Simulation summary

At the r2SCAN+rVV10 level, a Cu(001)/YF₃(111) stack (remark: this method failed a lab check: a work of adhesion's change between two substrates) shows a work of separation of 0.59 J/m², a work of adhesion (at most twice the metal's surface energy) of 0.59 J/m² and a contact angle of 135 degrees.
According to r²SCAN, Ti4Ru3Pt in Pmmm has an elastic constant (C44) of 61.4 GPa, an elastic constant (C55) of 87.1 GPa and an elastic constant (C66) of 85.7 GPa.
At the r2SCAN shifted to the HSE06 gap level, monoclinic AgVTeO₅ in P2₁/c shows a refractive index at long wavelengths of 2.18, an electronic permittivity of 4.75, a refractive index at 589 nm of 2.26, a birefringence at long wavelengths of 0.133, a birefringence at 589 nm of 0.150 and a Abbe number of 20.
At the HSE06 level, tetragonal LiMgPdF₆ in P4₂nm shows a sizes of the largest moments within atomic spheres (Pd) of 0.62 μB.
According to SCAN+rVV10, monoclinic SrGeP₂O₈ in C2/m has a volume of 12.0 Å³/atom. When SrGeP2O8 (C2/c) is measured, the volume is 12.17 Å³/atom (293 K, diffraction).
According to r²SCAN, VSi₂ on β-Ga₂O₃(001) has an interface energy of 1.75 J/m².
At the r²SCAN level, the (101) surface of Sc5Si3 in I4/mcm (7.1 Å film) shows a work function of 3.47 eV.
At the r2SCAN+rVV10 level, Im-3m Mo(110) on Fm-3m YB12(110) shows a work of separation of 5.55 J/m², a shortest distance across of 2.14 Å and a contact potential of -0.16 eV.